First-principles data

| crystal | space group | system | method | result | expt. |
|---|---|---|---|---|---|
| intermetallic Co₇Ir | P4/mmm | - | PBEsol+DMFT | Sommerfeld parameter γ 280.88 mJ/(mol K²) | - |
| hafnium titanium vanadium nitride Hf₄TiVN₄ | Cm | - | PBEsol+DMFT | Sommerfeld parameter γ 15.43 mJ/(mol K²) | - |
| hafnium copper silicide Hf₄CuSi | P4/mcc | - | r²SCAN | E above hull 56 meV per atom; cohesive energy Ec 6.08 eV atom⁻¹; density of states at the Fermi level 1.06 per eV per atom; bare electronic specific heat coefficient γ 14.94 mJ/(mol K²); mass density 12.04 g/cm3; heat of formation with spin-orbit effects included -0.419 eV atom⁻¹ | - |
| strontium rhodium germanide Sr₂Rh₁₂Ge₇ | P6̄ | - | r²SCAN | E above hull 0.0 meV per atom; cohesive energy Ec 5.22 eV atom⁻¹; density of states at the Fermi level 0.49 per eV per atom; bare electronic specific heat coefficient γ 24.4 mJ/(mol K²); mass density 9.50 g/cm3 | - |
| intermetallic MgNbIr₂ | P4/mmm | - | r²SCAN | E above hull 38 meV per atom; cohesive energy Ec 6.14 eV atom⁻¹; density of states at the Fermi level 0.68 per eV per atom; bare electronic specific heat coefficient γ 6.40 mJ/(mol K²); mass density 13.4 g/cm3; heat of formation with spin-orbit effects included -0.533 eV atom⁻¹ | - |
| intermetallic Tm₃Ni₆Al₂ | Im3̄m | - | r²SCAN | E above hull 0.0 meV per atom; density of states at the Fermi level 0.49 per eV per atom; bare electronic specific heat coefficient γ 12.8 mJ/(mol K²); mass density 8.98 g/cm3 | - |
| intermetallic BaSn₄ | Cmcm | - | r²SCAN | E above hull 97 meV per atom; cohesive energy Ec 3.34 eV atom⁻¹; density of states at the Fermi level 0.49 per eV per atom; bare electronic specific heat coefficient γ 5.75 mJ/(mol K²); mass density 6.63 g/cm3; heat of formation with spin-orbit effects included -0.322 eV atom⁻¹ | - |
| pure Fe₄Al₁₃ | - | - | r²SCAN | relative formation volume ΔVf/V_elements -6.60 %; heat of formation -313.3 kJ/mol; reaction energy for formation from competing phases -98.4 kJ/mol; Young modulus 211.000 GPa; inverse volume compressibility 136.0 GPa; modulus of elasticity in shear 85.0 GPa | - |
| Co2VSi | Fm-3m | - | r²SCAN | E above hull 0.0 meV per atom; cohesive energy Ec 5.16 eV atom⁻¹; density of states at the Fermi level 0.67 per eV per atom; bare electronic specific heat coefficient γ 6.28 mJ/(mol K²); mass density 7.33 g/cm3 | - |
| CuInSiTe₄ | I4̄ | - | r²SCAN+rVV10 | S_vib at 50 K 53.2 J/(mol K); S_vib at 100 K 123.9 J/(mol K); S_vib at 200 K 222.6 J/(mol K); S_vib at 298 K 287.0 J/(mol K); S_vib at 600 K 405.3 J/(mol K); S_vib at 1000 K 494.2 J/(mol K) | - |
| intermetallic ZrNbRu₂ | P4/mmm | - | r²SCAN | E above hull 56 meV per atom; cohesive energy Ec 6.64 eV atom⁻¹; density of states at the Fermi level 0.73 per eV per atom; bare electronic specific heat coefficient γ 6.88 mJ/(mol K²); mass density 9.71 g/cm3 | - |
| intermetallic Sc₆Cu₂In | Immm | - | r²SCAN | E above hull 33 meV per atom; cohesive energy Ec 4.08 eV atom⁻¹; density of states at the Fermi level 0.65 per eV per atom; bare electronic specific heat coefficient γ 13.77 mJ/(mol K²); mass density 4.45 g/cm3 | - |
| Sc₂IO₆ | P4₂/mnm | - | r²SCAN | E above hull 71 meV per atom; cohesive energy Ec 5.13 eV atom⁻¹; density of states at the Fermi level 0.33 per eV per atom; bare electronic specific heat coefficient γ 6.93 mJ/(mol K²); mass density 4.74 g/cm3; heat of formation with spin-orbit effects included -2.188 eV atom⁻¹ | - |
| scandium nickel silicide ScNi₃Si₂ | P6/mmm | - | r²SCAN, harmonic, at constant volume | harmonic heat capacity at 298 K by r2SCAN 132.0 J/(mol K) | - |
| yttrium tungsten nickel carbide Y₂W₄Ni₃C₃ | C2/c | - | r²SCAN | E above hull 88 meV per atom; cohesive energy Ec 6.61 eV atom⁻¹; density of states at the Fermi level 0.58 per eV per atom; bare electronic specific heat coefficient γ 16.3 mJ/(mol K²); mass density 11.41 g/cm3; heat of formation with spin-orbit effects included -0.190 eV atom⁻¹ | - |
| Sr3Cu2TaO9 | P-3m1 | - | r²SCAN | E above hull 73 meV per atom; cohesive energy Ec 5.37 eV atom⁻¹; density of states at the Fermi level 0.36 per eV per atom; bare electronic specific heat coefficient γ 12.9 mJ/(mol K²); mass density 6.70 g/cm3; heat of formation with spin-orbit effects included -2.256 eV atom⁻¹ | - |
| Yb2Au | Pnma | - | r²SCAN | E above hull 0.0 meV per atom; cohesive energy Ec 3.21 eV atom⁻¹; density of states at the Fermi level 0.99 per eV per atom; bare electronic specific heat coefficient γ 7.02 mJ/(mol K²); mass density 11.34 g/cm3; heat of formation with spin-orbit effects included -0.761 eV atom⁻¹ | - |
| intermetallic Ni₂In₃ | P3̄m1 | +1.5% [112̄0] uniaxial strain | PBEsol+DMFT | Sommerfeld parameter γ 5.260 mJ/(mol K²) | - |
| Sr₂ZnSiS₅ | Pbca | - | PET-MAD, harmonic, at constant volume, on a structure that the potential relaxed and DFT didn't | harmonic vibrational heat capacity at T = 298 K using a machine-learning force field (MLFF) 200.7 J/(mol K) | - |
| titanium bismuth nitride Ti₄Bi₂N | I4/mmm | - | r²SCAN | E above hull 68 meV per atom; cohesive energy Ec 4.71 eV atom⁻¹; density of states at the Fermi level 0.53 per eV per atom; bare electronic specific heat coefficient γ 8.68 mJ/(mol K²); mass density 8.00 g/cm3; heat of formation with spin-orbit effects included -0.675 eV atom⁻¹ | - |
| corundum-type titanium sesquioxide (Ti2O3) | R3̄c | - | PBEsol+DMFT | Sommerfeld parameter γ 7.000 mJ/(mol K²) | - |
| PdCu2Te6 | P-31m | +0.5% biaxial strain in the (0001) plane | PBEsol+DMFT | Sommerfeld parameter γ 10.602 mJ/(mol K²) | - |
| intermetallic Ag₄Au₄Sn | I4/mmm | - | r²SCAN | E above hull 38 meV per atom; cohesive energy Ec 3.21 eV atom⁻¹; density of states at the Fermi level 0.27 per eV per atom; bare electronic specific heat coefficient γ 5.85 mJ/(mol K²); mass density 13.69 g/cm3; heat of formation with spin-orbit effects included -0.044 eV atom⁻¹ | - |
| Ce2RhIn8 | P4/mmm | - | r²SCAN | mean atomic volume Vat (T = 300 K) 24.82 Å³ per atom; mass density at 300 K 7.92 g/cm3; static bulk modulus 66 GPa; B(0 K) 65 GPa; B(300 K) 62 GPa; constant-pressure heat capacity at 300 K 278 J/(mol K) | volume = 24.25 Å³/atom (298 K, diffraction), bulk modulus = 71.4 GPa (tetragonal Ho2CoGa8 type, powder, 295 K, high-pressure x-ray diffraction) |
| palladium platinum silicide PdPtSi | P4/mmm | 2:2 superlattice | PBEsol+DMFT | Sommerfeld parameter γ 2.577 mJ/(mol K²) | - |
| GdMgAg2 | Fm-3m | - | r²SCAN | E above hull 3 meV per atom; cohesive energy Ec 3.12 eV atom⁻¹; density of states at the Fermi level 0.71 per eV per atom; bare electronic specific heat coefficient γ 6.64 mJ/(mol K²); mass density 7.66 g/cm3 | - |
| manganese aluminum (MnAl) | Pm3̄m | -0.75% [111] uniaxial strain | PBEsol+DMFT | Sommerfeld parameter γ 42.78 mJ/(mol K²) | - |
| intermetallic Y₂NiZn₂ | C2/m | - | r²SCAN | E above hull 36 meV per atom; cohesive energy Ec 3.56 eV atom⁻¹; density of states at the Fermi level 0.70 per eV per atom; bare electronic specific heat coefficient γ 8.30 mJ/(mol K²); mass density 6.04 g/cm3 | - |
| Sm-type holmium (Ho) | - | - | r²SCAN | E above hull 0.0 meV per atom; density of states at the Fermi level 0.73 per eV per atom; bare electronic specific heat coefficient γ 1.72 mJ/(mol K²); mass density 8.73 g/cm3; net magnetic moment excluding 4f moments 0.00 μB per formula unit | Ho (P63/mmc): Sommerfeld coefficient = 2 mJ/(mol K²) (approximate); Ho (hexagonal, P63/mmc): density = 8.8 g/cm³ (293 K) |
| scandium cobalt silicide ScCo₆Si₄ | P6̄m2 | - | r²SCAN | E above hull 0.0 meV per atom; cohesive energy Ec 5.15 eV atom⁻¹; density of states at the Fermi level 0.45 per eV per atom; bare electronic specific heat coefficient γ 11.7 mJ/(mol K²); mass density 6.58 g/cm3 | - |
| NiAs-type vanadium(II) sulfide (VS) | - | under 10 GPa pressure | PBEsol+DMFT | Sommerfeld parameter γ 5.180 mJ/(mol K²) | - |
| In3PAsSb | P3m1 | - | PET-OMAD-S (machine-learned potential) | entropy at 298.15 K 235.68 J/(mol K) | - |